Calculated properties

When Cu5La2Si3 (Ibam, orthorhombic) is calculated with r2SCAN, the La 5d projected DOS at the Fermi level (states/eV per La atom) is 0.90, the La 4f projected DOS at the Fermi level (states/eV per La atom) is 0.091, the Cu 3d projected DOS at the Fermi level (states/eV per Cu atom) is 0.16 and the Si 3p projected DOS at the Fermi level (states/eV per Si atom) is 0.48.

When a vacant O site in wolframite-type magnesium molybdate (Wyckoff position 4g (0.28, 0.39, 0.06), chemical potential limit giving the lowest defect formation energy) is calculated with r2SCAN with HSE06 band edges (remark: further charges may be stable), the E_form (EF at midgap) is -0.09 eV.

When NpUNa2O6 (P2_1/c, monoclinic) is calculated with r2SCAN+U, the mean Bader basin volume V_Bader of Na is 8.6 Å^3, the mean Bader basin volume V_Bader of U is 15.6 Å^3, the mean Bader basin volume V_Bader of Np is 15.3 Å^3 and the mean Bader basin volume V_Bader of O is 15.4 Å^3.

When F substituting for O in C4H2Cl2N4O2 (C2/c, monoclinic) (Wyckoff site 8f, x = 0.02, y = 0.16, z = 0.08, chemical potentials fixed by the decomposition phases) is calculated with r2SCAN+rVV10 with HSE06 band edges, the E_form (EF at midgap) is 0.61 eV.

When glassy C (density 3.079 g/cm³) is calculated with r2SCAN+rVV10 (remark: a learned potential made the glass), the vibrational specific heat (harmonic, T = 500 K) is 1.21 J/(g K) and the vibrational specific heat (harmonic, T = 600 K) is 1.40 J/(g K).

When Fm-3m Pt(111) on P63/mmc V2AlC(0001) is calculated with r2SCAN+rVV10, the ideal work of separation is 6.85 J/m2, the minimum distance across the interface d_min is 2.63 Å and the work function of Pt minus that of V2AlC is 0.826 eV.

When OsZrAs (P-62m, hexagonal) is calculated with r2SCAN, the Im ε_inter at ħω = 0.5 eV is 28, the Im ε_inter at ħω = 0.75 eV is 31, the Im ε_inter at ħω = 1 eV is 28, the Im ε_inter at ħω = 1.25 eV is 29, the Im ε_inter at ħω = 1.5 eV is 19 and the Im ε_inter at ħω = 2 eV is 20.

When AgLaF4 (P4/mmm, tetragonal) is calculated with r2SCAN, the E_f is -3.33 eV/atom.

When electrons in Cd4ZnS5 (R3m) is calculated with HSE06 + SOC, the S at carrier concentration 1e+18 cm⁻³ and T = 900 K is -419 μV K⁻¹, the S at carrier concentration 1e+19 cm⁻³ and T = 900 K is -228 μV K⁻¹ and the S at carrier concentration 1e+20 cm⁻³ and T = 900 K is -82 μV K⁻¹.

When Cr2NiSrO8 (R-3, rhombohedral) is calculated with r2SCAN+U, the absolute difference between majority- and minority-spin VBM energies is 0.39 eV and the energy of the other spin channel's band edge above the conduction band minimum is 0.02 eV.

We ran r2SCAN+rVV10 on ZnCd2MgTe4 (I-42m, tetragonal) and found that its K0 is 44 GPa.

When Ag at an interstitial site in glassy Al28.57Mg14.29O57.14 is calculated with HSE06 (remark: this method missed its lab check; a learned potential made the glass; only 2 of 6 sites gave a value), the 1σ site-to-site variation in the vertical trap level above EV, charge state change +2 to +3 is 0.12 eV.

We ran r2SCAN on CaCuScSeS2 (Cmcm) and found that its band gap pressure coefficient is 4.8 meV/GPa, its computed slope of Eg versus the natural logarithm of volume is -0.28 eV, its computed volume deformation potential of the minimum direct band gap is -0.80 eV and its bulk modulus is 57.9 GPa.

We ran r2SCAN+rVV10 on Ni3Hf2 (I4/mmm, tetragonal) and found that its mean atomic volume is 14.5 Å3/atom.

We ran r2SCAN on ZnPd4CaSb2 (R-3m, rhombohedral) and found that its K0 is 78 GPa.

When TaZrB2 (Amm2, orthorhombic) is calculated with r2SCAN, the absolute value of eQV_zz/h at the tantalum nucleus is 919 MHz and the highest-frequency Ta NQR line is 197 MHz.

We ran r2SCAN+rVV10 on NH4NiWSe4 (P1) and found that its N 2p orbital occupancy per atom is 4.2, its N 2p-band center vs. VBM (occupied states) is -10.10 eV, its H 1s orbital occupancy per atom is 0.5, its H 1s-band center vs. VBM (occupied states) is -10.10 eV, its Ni 3d orbital occupancy per atom is 8.7 and its Ni 3d-band center vs. VBM (occupied states) is -2.00 eV.

Experiment gives MnTiO3 (R3c) an ordered moment of 3.9 μB (for Mn, 2 K, neutron diffraction). When MnTiO3 (R3c) is calculated with r2SCAN+U, the max. atomic moment is 4.16 μB, the spontaneous magnetization is 0.00 T and the energy by which FM order is favored over the best competing order is -22 meV per magnetic atom.

When YAlO3 (Pnma) is calculated with r2SCAN0, the computed VBM–CBM gap is 8.60 eV.

We ran r2SCAN on AlCuPtNi (F-43m, cubic) and found that its Im ε_inter at ħω = 0.5 eV is 47, its Im ε_inter at ħω = 0.75 eV is 20, its Im ε_inter at ħω = 1 eV is 17, its Im ε_inter at ħω = 1.25 eV is 18, its Im ε_inter at ħω = 1.5 eV is 18 and its Im ε_inter at ħω = 2 eV is 13.

When a S self-interstitial in chalcopyrite silver gallium sulfide (growth conditions most conducive to defect formation) is calculated with r2SCAN with HSE06 band edges, the ΔEf(q = +2) with the Fermi energy at the VBM is 1.38 eV, the ΔEf(q = +1) with the Fermi energy at the VBM is 1.08 eV, the ΔEf(q = 0) with the Fermi energy at the VBM is 1.57 eV, the ΔEf(q = -1) with the Fermi energy at the VBM is 4.28 eV and the ΔEf(q = -2) with the Fermi energy at the VBM is 6.25 eV.

Experimentally, unstrained Sb2Se3 (orthorhombic, Pnma) has a smallest direct gap of 1.17 eV (298 K). When orthorhombic antimony selenide (Pnma, orthorhombic) (-2% isotropic strain within the (010) plane) is calculated with HSE06+D3, the computed smallest direct gap is 1.369 eV and the direction-averaged in-plane stress σip (positive for tension) is -0.860 GPa.

We ran HSE06 on CrAgBr4 (P2/m, monoclinic) and found that its computed Eg (direct) is 1.96 eV.

When Sn6SeS5 (C2/m, monoclinic) is calculated with r2SCAN+rVV10, the E_f is -0.43 eV/atom.